First-principles data

Q: What does PBEsol give for L12 CrPt3 (ε_biax = -1.5% in the (110) plane)?
A: The density of states within about 0.2 eV of the Fermi level is 1.141 states/eV per atom, the mean Fermi velocity is 3.285 10⁵ m/s, the spin polarisation near the Fermi level is 57.21 %, the largest spin moment on one atom is 2.619 μB, the magnetocrystalline anisotropy (positive for an easy axis) is -0.352 meV/atom and the magnetocrystalline anisotropy per volume (positive for an easy axis) is -3.989 MJ/m³.
In experiments on unstrained CrPt3 (Pm-3m), the ordered moment is 2.88 μB (for Cr, polarized neutron diffraction).

Q: What does HSE06 + spin-orbit coupling give for Bi4GeTe7 (P-3m1)?
A: The undoped conductivity over relaxation time (300 K) is 0.53 ×10¹⁸ per Ω m s, the undoped conductivity over relaxation time (600 K) is 1.8 ×10¹⁸ per Ω m s and the undoped conductivity over relaxation time (900 K) is 3.7 ×10¹⁸ per Ω m s.

Task: estimate the HSE06 + spin-orbit coupling result for ZnSe/Hg0.375Zn0.4375Cd0.1875S on GaAs(001).
Answer: electron barrier from the first layer into the second -0.955 eV, hole barrier from the first layer into the second 0.357 eV, computed first layer's gap 2.32 eV and computed second layer's gap 1.72 eV

Q: What does r2SCAN+rVV10 with HSE06 band edges give for Pn-3m SiC2N4(110) on R3m RbIO3(11-20)?
A: The valence offset (film less substrate) is 0.35 eV and the conduction offset (film less substrate) is 2.33 eV.

Q: What does r2SCAN+rVV10 give for P6/mmm LaCu2(0001) on F-43m GaP(110)?
A: The shortest distance across is 2.23 Å and the interface dipole is -0.40 eV.

Task: estimate the PBEsol result for ordered Mg1.5Zn0.5Ag (#65).
Answer: lowest optical phonon at the zone centre (negative if imaginary) 12.18 cm⁻¹, electron-phonon coupling constant λ 0.332 and electrons' mean free path at 300 K 17.65 nm

Q: What does r2SCAN give for NiTe4V2 (#12)?
A: The quadrupole coupling size (V) is 2.07 MHz and the highest NQR line (V) is 0.439 MHz.

Task: estimate the PBEsol+DMFT result for CoNiPt2 (#10) ((001) biaxial strain, ε_∥ = +2.4%, ε_⊥ = 0).
Answer: largest lasting moment of a d shell in the paramagnet 1.787 μB and largest instantaneous moment of a d shell 1.957 μB